Calculated properties

Formula; Symmetry; System; Functional; Remark; Result; experiment
cubic Mo (110)/orthorhombic Sb2S3 (100), fit 2; -; -; r2SCAN+rVV10; this method failed a lab check: work of separation; work of separation W_sep 2.53 J m⁻²; -
LaSeI; No. 59; -; r2SCAN; -; cell volume per atom 42.8 Å^3/atom; -
cesium vanadium oxide (Cs2V4O9); No. 122; -; r2SCAN+U; -; cell volume per atom 16.7 Å^3/atom; -
PtAuF6; P-1; -; r2SCAN; -; "ratio of bulk modulus to shear modulus 3.05; vl 2.64 km/s; transverse acoustic velocity 1.26 km/s; mean sound velocity vm 1.42 km/s; Debye temperature (ΘD) 176 K; minimum lattice thermal conductivity 0.50 W/mK"; -
hafnium vanadium arsenide (HfV2As); No. 63; -; r2SCAN; -; average DOS within approximately ±0.4 eV of the Fermi level 0.558 states/eV per atom; -
ytterbium manganese phosphide (Yb2Mn12P7); No. 174; -; r2SCAN; metallic, and in good metals electrons carry most of the heat; "ratio of bulk modulus to shear modulus 1.10; vl 5.11 km/s; transverse acoustic velocity 3.28 km/s; mean sound velocity vm 3.60 km/s; Debye temperature (ΘD) 443 K; minimum lattice thermal conductivity 1.1 W/mK"; -
tetragonal CuRh2O4; -; -; r2SCAN; -; "Curie point Tc 94 K; molecular-field ordering temperature 113 K; paramagnetic Curie temperature θp 113 K; spin-wave bandwidth 100 meV"; Curie-Weiss temperature -70 K (tetragonally distorted spinel)
LiSr2IO6; C2/m; -; HSE06; -; "calculated Eg (direct) 4.59 eV; calculated Eg^SOC 4.60 eV; calculated direct gap Eg,dir with spin-orbit coupling included 4.60 eV"; -
intermetallic La8PdGa2; No. 12; -; r2SCAN; -; "magnitude of e²qQ/h at the Ga site 10.5 MHz; highest Ga NQR frequency 5.87 MHz"; -
lithium scandium vanadium chloride (LiScVCl6); No. 163; -; HSE06; -; largest absolute integrated magnetization in any V atomic sphere 2.49 Bohr magnetons; -
N; No. 15; at 2 GPa; LDA; -; calculated minimum direct band gap 6.933 eV; N2 (Pa-3): optical gap 8.5 eV (film, 6 K, VUV absorption)
barium rhodium silicide (Ba2Rh2Si); No. 15; -; r2SCAN; metallic, and in good metals electrons carry most of the heat; "ratio of bulk modulus to shear modulus 2.97; vl 3.12 km/s; transverse acoustic velocity 1.50 km/s; mean sound velocity vm 1.69 km/s; Debye temperature (ΘD) 172 K; minimum lattice thermal conductivity 0.40 W/mK"; -